DFT results

r2SCANh predicts that chalcopyrite silver gallium sulfide has a theoretical band gap Eg of 2.3 eV. In the lab, AgGaS2 (I-42d) shows a band gap of 2.64 eV (optical absorption edge).

HSE06 fit to orders gives rhombohedral Cd3IrO6 (R-3, rhombohedral) (transition: Curie) a Curie temperature TC in the mean-field approximation (energy-mapping method, HSE06) of 124 K, a Curie-Weiss temperature from HSE06 energy mapping of -124 K and a magnon bandwidth W from a fit to HSE06 energies of magnetic configurations of 21 meV.

r2SCAN+rVV10 predicts that monoclinic Cl4F3In5 (C2/m, monoclinic) has an average net Bader charge per In atom of 1.05 e, an average net Bader charge per Cl atom of -0.71 e and an average net Bader charge per F atom of -0.81 e.

r2SCAN predicts that rhombohedral Au4P2Sr (R-3m, rhombohedral) has a frequency of the lowest Γ-point optical mode (negative values denote imaginary frequencies) of -91.12 1/cm.